ErTaOs₂ (space group P4/mmm) | r²SCAN (remark: 4f levels left out) | computed Eg 0.00 eV
Mg2SnSiN4 (space group I-4), +1% biaxial strain in the (001) plane | GGA-PBEsol | effective mass of electrons 0.25 m₀
PtSe₂, nanosheet, two layers, turned 180°, Se over a deeper Se | SevenNet-0+D3(BJ) (machine-learned potential) | binding energy per unit area between the two layers 0.641 J/m2
TiBr2 (space group Fm-3m) | MACE-MPA-0 (machine-learned potential) | atomic volume 24.7 Å³ per atom
MgTi₃B₈ (space group P6/mmm) | GGA-PBEsol | elastic Debye temperature θD 1206 K
wurtzite ZnS (space group P63mc) | GLLB-SC | hole effective mass (harmonic mean over directions) 0.456 m₀ [experiment: hole mass = 1.4 m_e (along c, top)]
CsMgAs (space group P213) | r2SCAN+rVV10 | formation energy per atom -0.67 eV per atom
Li₂MgGa (space group F-43m) | GGA-PBE | D_calc 2.57 g/cc | energy relative to competing phases -13 meV/atom | atomisation energy per atom 2.08 eV per atom | DOS at the Fermi level 0.29 per eV per atom